DFT results

r²SCAN run on MnCoGa2 (I4/mmm) finished: V/N = 13.1 Å^3/atom; vs observed: MnCoGa2 (Fm-3m): volume = 12.47 Å³/atom (diffraction)